DFT results

r²SCAN run on Ba2CaPt4In3 [P-4m2] finished: energy above hull = 62 meV/atom, cohesive energy = 4.42 eV/atom, states at Fermi level = 0.55 per eV per atom, unenhanced Sommerfeld coefficient = 13.0 mJ/(mol K²), density = 9.43 g/cm³, formation energy with spin-orbit coupling = -0.778 eV/atom
r²SCAN run on BaSr3Pd [Pm-3m] finished: energy above hull = 23 meV/atom, cohesive energy = 2.58 eV/atom, states at Fermi level = 0.58 per eV per atom, unenhanced Sommerfeld coefficient = 6.80 mJ/(mol K²), density = 3.61 g/cm³
r²SCAN run on BaTa2As2 [I4/mmm] finished: energy above hull = 45 meV/atom, cohesive energy = 5.52 eV/atom, states at Fermi level = 0.42 per eV per atom, unenhanced Sommerfeld coefficient = 4.95 mJ/(mol K²), density = 9.22 g/cm³, formation energy with spin-orbit coupling = -0.781 eV/atom
r²SCAN run on Zr3Ni2Si3 [Cmcm] finished: energy above hull = 0.0 meV/atom, cohesive energy = 6.00 eV/atom, states at Fermi level = 0.43 per eV per atom, unenhanced Sommerfeld coefficient = 8.16 mJ/(mol K²), density = 6.34 g/cm³
r²SCAN run on Rb2Pd2US4 [C2/m] finished: energy above hull = 40 meV/atom, cohesive energy = 4.23 eV/atom, states at Fermi level = 0.22 per eV per atom, unenhanced Sommerfeld coefficient = 4.68 mJ/(mol K²), density = 5.73 g/cm³, formation energy with spin-orbit coupling = -1.241 eV/atom
r²SCAN run on Ba2ZnIn2 [C2/m] finished: energy above hull = 57 meV/atom, cohesive energy = 2.52 eV/atom, states at Fermi level = 0.68 per eV per atom, unenhanced Sommerfeld coefficient = 8.05 mJ/(mol K²), density = 5.57 g/cm³
r²SCAN+U run on Sr4Ti4O11 [Amm2] finished: energy above hull = 44 meV/atom, states at Fermi level = 0.17 per eV per atom, unenhanced Sommerfeld coefficient = 7.8 mJ/(mol K²), density = 4.93 g/cm³
r²SCAN run on EuMg2 [P63/mmc] finished: energy above hull = 0.0 meV/atom, cohesive energy = 1.99 eV/atom, states at Fermi level = 0.69 per eV per atom, unenhanced Sommerfeld coefficient = 4.89 mJ/(mol K²), density = 3.81 g/cm³
r²SCAN run on BaAuZn2Ga [Imm2] finished: energy above hull = 81 meV/atom, cohesive energy = 2.67 eV/atom, states at Fermi level = 0.43 per eV per atom, unenhanced Sommerfeld coefficient = 5.10 mJ/(mol K²), density = 7.92 g/cm³, formation energy with spin-orbit coupling = -0.424 eV/atom
r²SCAN run on Ag4InP10 [R3m] finished: energy above hull = 21 meV/atom, cohesive energy = 3.26 eV/atom, states at Fermi level = 0.35 per eV per atom, unenhanced Sommerfeld coefficient = 12.3 mJ/(mol K²), density = 4.69 g/cm³
r²SCAN run on Y2RhSb [Amm2] finished: energy above hull = 108 meV/atom, cohesive energy = 5.09 eV/atom, states at Fermi level = 0.30 per eV per atom, unenhanced Sommerfeld coefficient = 2.84 mJ/(mol K²), density = 6.87 g/cm³, formation energy with spin-orbit coupling = -1.028 eV/atom
r²SCAN run on Y5Pd4In [P4/mmm] finished: energy above hull = 37 meV/atom, cohesive energy = 4.77 eV/atom, states at Fermi level = 0.54 per eV per atom, unenhanced Sommerfeld coefficient = 12.6 mJ/(mol K²), density = 7.29 g/cm³
r²SCAN run on MnRu6Al5 [Cmmm] finished: energy above hull = 3 meV/atom, cohesive energy = 5.55 eV/atom, states at Fermi level = 0.67 per eV per atom, unenhanced Sommerfeld coefficient = 18.8 mJ/(mol K²), density = 8.33 g/cm³
r²SCAN+rVV10 run on KTl2S2 [R-3m] finished: energy above hull = 27 meV/atom, cohesive energy = 3.05 eV/atom, states at Fermi level = 0.26 per eV per atom, unenhanced Sommerfeld coefficient = 3.10 mJ/(mol K²), density = 6.28 g/cm³, formation energy with spin-orbit coupling = -0.665 eV/atom
r²SCAN run on TaZn [Cmme] finished: energy above hull = 119 meV/atom, cohesive energy = 4.74 eV/atom, states at Fermi level = 0.36 per eV per atom, unenhanced Sommerfeld coefficient = 1.70 mJ/(mol K²), density = 12.72 g/cm³, formation energy with spin-orbit coupling = -0.025 eV/atom
r²SCAN run on Sr2Pd5Ag5 [Pmmm] finished: energy above hull = 14 meV/atom, cohesive energy = 3.56 eV/atom, states at Fermi level = 0.25 per eV per atom, unenhanced Sommerfeld coefficient = 7.0 mJ/(mol K²), density = 8.66 g/cm³
r²SCAN run on BaZn2In2 [I4/mmm] finished: energy above hull = 68 meV/atom, cohesive energy = 2.33 eV/atom, states at Fermi level = 0.40 per eV per atom, unenhanced Sommerfeld coefficient = 4.75 mJ/(mol K²), density = 6.39 g/cm³
r²SCAN run on CuIrS4 [P21/c] finished: energy above hull = 55 meV/atom, cohesive energy = 4.14 eV/atom, states at Fermi level = 0.20 per eV per atom, unenhanced Sommerfeld coefficient = 2.82 mJ/(mol K²), density = 6.75 g/cm³, formation energy with spin-orbit coupling = -0.334 eV/atom
r²SCAN run on CeRh2Sn [Amm2] finished: energy above hull = 0.0 meV/atom, cohesive energy = 5.37 eV/atom, states at Fermi level = 0.36 per eV per atom, unenhanced Sommerfeld coefficient = 3.40 mJ/(mol K²), density = 9.99 g/cm³, formation energy with spin-orbit coupling = -0.839 eV/atom
r²SCAN+rVV10 run on PuAuBi2 [P4/nmm] finished: energy above hull = 0.0 meV/atom, cohesive energy = 3.65 eV/atom, states at Fermi level = 0.63 per eV per atom, unenhanced Sommerfeld coefficient = 5.96 mJ/(mol K²), density = 13.71 g/cm³, formation energy with spin-orbit coupling = -0.455 eV/atom
r²SCAN+U run on LaNiO3 [Pnma] finished: energy above hull = 0.0 meV/atom, states at Fermi level = 0.13 per eV per atom, unenhanced Sommerfeld coefficient = 1.55 mJ/(mol K²), density = 7.16 g/cm³ [measured: LaNiO3 (R-3c): Sommerfeld coefficient = 11.7 mJ/(mol K²) (on a single crystal); LaNiO3 (rhombohedral, R-3c): density = 7.219 g/cm³]
r²SCAN run on MgCoGe2 [Cmcm] finished: energy above hull = 63 meV/atom, cohesive energy = 3.67 eV/atom, states at Fermi level = 0.33 per eV per atom, unenhanced Sommerfeld coefficient = 3.16 mJ/(mol K²), density = 6.30 g/cm³
r²SCAN run on LaIrGa6 [P4/mmm] finished: energy above hull = 3 meV/atom, cohesive energy = 4.09 eV/atom, states at Fermi level = 0.34 per eV per atom, unenhanced Sommerfeld coefficient = 6.48 mJ/(mol K²), density = 8.24 g/cm³, formation energy with spin-orbit coupling = -0.572 eV/atom
r²SCAN run on Zr4Fe2Al5 [P2/m] finished: energy above hull = 168 meV/atom, cohesive energy = 4.87 eV/atom, states at Fermi level = 0.49 per eV per atom, unenhanced Sommerfeld coefficient = 12.8 mJ/(mol K²), density = 5.09 g/cm³